Compound	Symmetry	System	Theory	Remark	Result	lab value
CaBi	P63/mmc	-	r2SCAN+rVV10	-	CIE L* 68; a* value 10; b* (CIELAB color) -4; metric chroma C*ab 11	-
P-4m2 InGaAs2(001) [zincblende (100)] on F-43m GaAs(100), fit 2	-	-	r2SCAN+rVV10	not checked against measurements	valence band offset Ev(film) − Ev(substrate) 0.10 eV; conduction band offset Ec(film) − Ec(substrate) -0.58 eV	-
Ca3As4	Fdd2	(101) surface, ending in As over As and Ca, from the bulk band edges	r2SCAN+rVV10	-	surface IP 4.3 eV	-
CuAu-type IrNb	-	-	LDA	-	average volume per atom 15 Å3/atom	volume = 15.67 Å³/atom (diffraction)
Al9Pt2La3	Immm, no. 71	-	r²SCAN	-	mean Bader atomic volume of lanthanum 22.4 Å3; mean Bader atomic volume of platinum 35.1 Å3; mean Bader atomic volume of aluminum 16.5 Å3	-
CdI2-type MgCl2	-	CB electrons	HSE06 with spin–orbit coupling	-	absolute Seebeck coefficient S(T = 300 K) at doping level N = 1e+18 cm⁻³ -367 μV K⁻¹; absolute Seebeck coefficient S(T = 300 K) at doping level N = 1e+19 cm⁻³ -180 μV K⁻¹; absolute Seebeck coefficient S(T = 300 K) at doping level N = 1e+20 cm⁻³ -52 μV K⁻¹	-
hexagonal Sr (10-11)/orthorhombic Cu3Sn (001)	-	-	r2SCAN+rVV10	-	work of separation (WoS) 1.87 J/m²; minimum interfacial distance 3.03 Å; work function difference (film minus the substrate) -2.05 eV	-
Zn2Y3Si3	Cmcm, no. 63	-	r²SCAN	-	mean atoms-in-molecules (AIM) charge on Y 1.61 e; mean atoms-in-molecules (AIM) charge on Zn -0.67 e; mean atoms-in-molecules (AIM) charge on Si -1.16 e	-
AuPt5	P4/mmm, no. 123	-	LAK	-	electronic density of states near the Fermi level (within about 0.2 eV) 1.419 states/eV per atom	-
monoclinic CsH2PO4	P21/m, no. 11	-	optB88-vdW	-	computed direct gap Eg^dir 5.42 eV	-
CuBaSb	P63/mmc, no. 194	-	r²SCAN	-	B0 49 GPa	-
CdLi2SiSe2STe	Cm, no. 8	+1.6% biaxial strain parallel to (001)	GGA-PBEsol	-	lowest optical-branch frequency at the BZ center (negative for an imaginary mode) 50.36 cm-1; mean electronic dielectric constant ε∞ 6.276; directionally averaged long-wavelength refractive index 2.505	-
TlCl2Br	Cm	sheet, 2 layers	rVV10	-	cleaving energy 0.2 J/m²	-
HfY3Na3S8	R-3m, no. 166	-	r²SCAN	-	B0 44 GPa	-
Ti2ZrHfO8	Cm, no. 8	-	GLLB-SC	doubtful	hole conductivity effective mass (directional harmonic mean) 1.161 m0	-
VW	Pm-3m	(110) surface	r²SCAN	-	E_surf 3.1 J/m²	-
TlCoMnSe3	P21/m	-	r²SCAN	-	mean atoms-in-molecules (AIM) charge on Tl 0.61 e; mean atoms-in-molecules (AIM) charge on Co 0.72 e; mean atoms-in-molecules (AIM) charge on Mn 1.16 e; mean atoms-in-molecules (AIM) charge on Se -0.83 e	-
Rb3Tl2I5	C2/m	O on I's site, site 2c at 0 0 0.5	r2SCAN+rVV10 with HSE06 band edges	-	luminescence band width at 300 K for capture of an electron by the defect with charge 0 0.42 eV	-
C34H24Cl2O6	P-1, no. 2	-	r2SCAN+rVV10 shifted to the HSE06 gap	-	index of refraction at 589 nm along a principal axis tilted 45° from a 1.59; 589 nm refractive index for polarization 33° off the c-axis 2.01; index of refraction at 589 nm along a principal axis tilted 46° from a 2.23	-
orthorhombic ScSi (010)/orthorhombic Rb2ZnCl4 (001)	-	-	r2SCAN+rVV10	-	minimum interfacial distance 2.66 Å; interfacial dipole 0.91 eV	-
Y3BS2	Fddd, no. 70	-	r²SCAN	-	stiffness coefficient c44 52.2 GPa; stiffness coefficient c55 84.1 GPa; stiffness coefficient c66 53.9 GPa	-
PdCoLa4	C2/c, no. 15	-	r²SCAN	-	magnetic moment 0.1 μ_B/atom	-
Cd3Te2Se	Cc, no. 9	CB electrons	r2SCAN with spin–orbit coupling	-	absolute Seebeck coefficient S(T = 300 K) at doping level N = 1e+18 cm⁻³ -194 μV K⁻¹; absolute Seebeck coefficient S(T = 300 K) at doping level N = 1e+19 cm⁻³ -63 μV K⁻¹	-
Mn2ZrBC	Cmcm, no. 63	-	r²SCAN	-	electric field gradient (EFG) Vzz at zirconium nuclei 5.21 ×10²¹ V/m²; Zr quadrupolar asymmetry parameter ηQ 0.18; Zr quadrupolar coupling magnitude 22.2 MHz; highest Zr NQR frequency 6.61 MHz; electric field gradient (EFG) Vzz at manganese nuclei 3.36 ×10²¹ V/m²; Mn quadrupolar asymmetry parameter ηQ 0.69	-
In5P4Sb	Cm, no. 8	[100] axis strained by +3%, remaining dimensions unchanged	r²SCAN	without LO-TO splitting	highest Γ-point phonon frequency 315 cm-1	-
BaGe2P2	P42mc, no. 105	CB electrons	r2SCAN with spin–orbit coupling	The undoped crystal's own electrons and holes change the coefficient by 10 μV/K or more up to 10¹⁸ per cm³ at 900 K, and the second set's often at heavier doping and lower temperature too. Those values hang on the gap, and on giving electrons and holes the same relaxation time. r2SCAN usually makes a gap too narrow. HSE06 gives these bands a gap of 1.25 eV	absolute Seebeck coefficient S(T = 300 K) at doping level N = 1e+18 cm⁻³ -482 μV K⁻¹; absolute Seebeck coefficient S(T = 300 K) at doping level N = 1e+19 cm⁻³ -289 μV K⁻¹; absolute Seebeck coefficient S(T = 300 K) at doping level N = 1e+20 cm⁻³ -129 μV K⁻¹; absolute Seebeck coefficient S(T = 300 K) at doping level N = 1e+21 cm⁻³ -26 μV K⁻¹	-
Bi2SrO4	C2/m, no. 12	-	HSE06+D3	-	average volume per atom 17 Å3/atom	-
Fm-3m Li2Te(110) on P42/mnm SnO2(100)	-	-	r2SCAN+rVV10	-	work of separation (WoS) 1.28 J/m²; minimum interfacial distance 1.83 Å; interfacial dipole -1.59 eV	-
NaH2I	P21/m, no. 11	-	N12	doubtful: it includes the strain energy of another functional's geometry	formation energy -0.6 eV per atom	-
Y4GeO8	Pnma, no. 62	fluorine substituting for oxygen, growth environment most conducive to this defect, lattice site 4c (0.12, 0.25, 0.78)	r2SCAN with HSE06 band edges	further charges may be stable	defect formation energy at mid-gap 0.24 eV	-
Pd5CdP	P4/mmm	(001) surface, ending in PdCd over 2 Pd	r²SCAN	-	work function 4.5 eV	-
CuZn3Fe8O16	C2	-	r2SCAN+U	-	density 5.32 g/cc; decomposition energy ΔEd (compound minus competing phases) 16 meV atom⁻¹	-